Benchmark for NaCl-type BaPo

Density. Calculations give 6.16 g/cm³ with r2SCAN, 6.62 g/cm³ with HSE06+D3, 6.3 g/cm³ with r2SCAN+rVV10, 6.49 g/cm³ with PBEsol, 6.43 g/cm³ with HSEsol and 6.19 g/cm³ with HSE06. Experiment gives 6.3 g/cm³ (halite type).

Lattice constant a. Calculations give 7.18 Å with HSE06 and 7.202 Å with r2SCAN. Measurements give 7.119 Å.